Simulation summary

crystal  space group  system  method  remark  result  experiment
trigonal MgI₂(0001) grown on orthorhombic Ag₂GeS₃(100)  -  -  r²SCAN+rVV10 with HSE06 band edges  -  valence offset (film less substrate) -0.660 eV; conduction offset (film less substrate) 1.86 eV  -
2H-NbS2  P63/mmc  -  r²SCAN+rVV10  -  nearest neighbours (Nb–S) 2.48 Å  -
Zr3Ru4Al  Pmmm  -  DFT-r2SCAN  -  mean Bader charge (Zr) 1.57 e; mean Bader charge (Ru) -1.57 e; mean Bader charge (Al) 1.54 e  -
Hg₂SnSe₄  I-4  -  r²SCAN+rVV10  -  lattice thermal conductivity along a at 300 K by the Boltzmann equation in r2SCAN 1.07 W/(m K); lattice thermal conductivity along b at 300 K by the Boltzmann equation in r2SCAN 1.07 W/(m K); lattice thermal conductivity along c at 300 K by the Boltzmann equation in r2SCAN 0.77 W/(m K); free path beyond which half of the heat is carried at 300 K by the Boltzmann equation in r2SCAN 41.5 nm; mean lattice thermal conductivity with one isotope of each element at 300 K by the Boltzmann equation in r2SCAN 0.99 W/(m K); share of the heat-carrying phonons' scattering that is by four-phonon collisions at 300 K by the Boltzmann equation in r2SCAN 22.0 %  -
PdNi₂Sn₄ (1 1 0)  C2/m  11.6 Å thick  DFT-PBEsol  -  work function 4.47 eV  -
Ag2SrCaMg2Si2N6  C2  -  DFT-r2SCAN  -  hole mass (harmonic mean over directions) 1.510 m_e  -
YAgS₂  Imma  -  DFT-r2SCAN  -  energy above hull 24 meV/atom; cohesive energy 4.77 eV/atom; density 4.90 g/cm³  -
C21H12  R3c  -  r²SCAN+rVV10  -  volume 8.8 Å³ per atom  volume 9.36 Å³/atom (296 K, diffraction)
Mn₂CoSb  Imm2  -  DFT-r2SCAN  -  largest spin moment within a sphere 3.73 μB  -
FrLiAmO₃  Cmcm  -  DFT-r2SCAN  -  plasma frequency 1.93 eV; rms Fermi velocity 3.13 ×10⁵ m/s; resistivity times mean free path 45.6 ×10⁻¹⁶ Ω m²; lowest plasma frequency 0.09 eV; highest plasma frequency 2.92 eV; resistivity times mean free path along best axis 20.5 ×10⁻¹⁶ Ω m²  -
Na₂PbV₂O₇  R32  -  r²SCAN shifted to the HSE06 gap  -  refractive index at 589 nm (across c) 1.92; refractive index at 589 nm (along c) 1.87  -
LaPd₆Al₄  P-6m2  -  DFT-r2SCAN  -  states at the Fermi level per eV per atom of its element (La 5d) 0.97; states at the Fermi level per eV per atom of its element (La 4f) 0.082; states at the Fermi level per eV per atom of its element (Pd 4d) 0.24; states at the Fermi level per eV per atom of its element (Al 3p) 0.49  -
Cd5Zn3S7Se  P3m1  neutral Se-on-S antisite (site 7 of 7), 48-atom cell  DD-r²SCANH  -  computed widest gap near the Fermi level 2.249 eV; computed gap between filled and empty levels 2.249 eV  -
Na₃Mn₄Te₆  C2/m  -  DFT-HSE06  -  computed band gap 0.00 eV  -
Li₂MgGeS₄  I-4  -  DFT-HSE06  -  lattice thermal conductivity in its best direction at 300 K by the Boltzmann equation in HSE06 12.34 W/(m K)  -
SrZrAs₂O₈  C2/m  -  BLYP  -  volume 16.3 Å³ per atom  -
CoSbS  P2₁3  temperature: 300 K  DFT-r2SCAN  -  cubic forces at classical thermal displacements percent of harmonic 13; four phonon percent of heat carrying phonons scattering 3; tunnelling percent of conductivity 1  -
NiAs-type MnAs  -  -  the RPA on formation and cohesion (on r²SCAN's orbitals)  from α-Mn and grey As  formation energy by the RPA -0.37 eV per atom  formation enthalpy -59.9 kJ/mol (powder)
4H SiC(11-20) grown on t-ZrO₂(001)  -  -  r²SCAN+rVV10 with HSE06 band edges  -  valence offset (film less substrate) 3.04 eV; conduction offset (film less substrate) 0.49 eV  -
Y₂BC₂ (1 0 3)  I4/mmm  -  DFT-r2SCAN  -  work function 3.53 eV  -
YWF₆  Fm-3m  -  SevenNet-0 (machine-learned potential)  -  shear modulus (Hill average) 25.40 GPa; Young's modulus (Hill average) 69.28 GPa; elastic constant C11 201.8 GPa; elastic constant C12 26.07 GPa; elastic constant C44 7.18 GPa; Poisson's ratio (Hill average) 0.364  -
LaIr2Al3  P6/mmm  -  DFT-r2SCAN  -  electrons per atom (filled shells, Al 3p) 2.1; band centre from the Fermi level (filled shells, Al 3p) -3.97 eV  -
NaHg2GaS4  I-42m  -  PET-OMat-S (machine-learned potential)  -  volume 25.4 Å³ per atom  -
BaZn(CN₂)₂ (0 1 0)  Pbca  terminated by ZnN₂ over C, from the bulk band edges  DFT-HSE06  -  surface electron affinity 1.21 eV  -